Simulation summary

When cyclododecasulfur (sulphur) (+3% biaxial strain parallel to (001)) is calculated with evGW0@r2SCAN, the computed smallest direct gap is 4.226 eV.

When BaAs2O4 in R-3m is calculated with HSE06+D3, the computed smallest direct gap is 3.897 eV.

We ran DFT (LDA) on Mg2ZnO3 in No. 139 (uniaxially strained by +2.4% along [110]) and found that its computed smallest direct gap is 3.276 eV.

When MgPb3TeS2Se in P1 (at 1.5 GPa) is calculated with SCAN0, the computed smallest direct gap is 2.289 eV.

We ran DFT (r2SCAN) on ordered In0.5Ga0.5P0.5Sb0.5 in No. 115 (remark: doubtful: the gap is so narrow that the bands may be crossed or inverted) and found that its computed smallest direct gap is 0.064 eV.

When B4NP2As in P3m1 (at 7.5 GPa) is calculated with DFT (r2SCAN) (remark: doubtful: the gap is so narrow that the bands may be crossed or inverted), the computed smallest direct gap is 0.021 eV.

We ran B3LYP on magnesium silicide (Mg2Si) in No. 225 (+1.5% biaxial strain parallel to (110)) and found that its computed smallest direct gap is 2.731 eV, its energy relative to the unstrained cell is 3.882 meV/atom and its mean in-plane stress, positive in tension is 1.877 GPa. Experimentally, unstrained Mg2Si (Fm-3m) has a smallest direct gap of 2.17 eV (roughly, at 77 K, by reflectivity).

When Cu2CdSnTe4 in No. 121 (+1.2% biaxial strain parallel to (110)) is calculated with hybrid DFT (HSE06), the computed smallest direct gap is 0.556 eV.

We ran hybrid DFT (HSE06) on BeHgZnTe3 in Imm2 and found that its computed smallest direct gap is 1.644 eV.

When K3SbSe3 in No. 160 is calculated with HISS, the computed smallest direct gap is 3.187 eV.

We ran HSEsol on ordered Si0.5Ge0.5O2 in No. 82 (applied [100]–[001] shear of +1.8%) and found that its computed smallest direct gap is 6.781 eV.

We ran r2SCAN+D3(BJ) on C26H16S2 in P2/c and found that its computed smallest direct gap is 2.648 eV.

When Na3Ag3Sb2 in No. 166 (uniaxially strained by -1% along [0001]) is calculated with hybrid DFT (HSE06), the computed smallest direct gap is 1.073 eV, the energy relative to the unstrained cell is 0.328 meV/atom and the uniaxial stress, positive in tension is -0.398 GPa.

When a (11-20)-oriented surface of Pb4GeTe5 in No. 166 (slab thickness = 8.9 Å) is calculated with hybrid DFT (HSE06), the computed smallest direct gap is 1.323 eV.

We ran hybrid DFT (HSE06) on LuTaN2O in Pmc21 and found that its computed smallest direct gap is 3.123 eV.

We ran MS2 on LiCuGeSe3 in No. 1 and found that its computed smallest direct gap is 0.520 eV.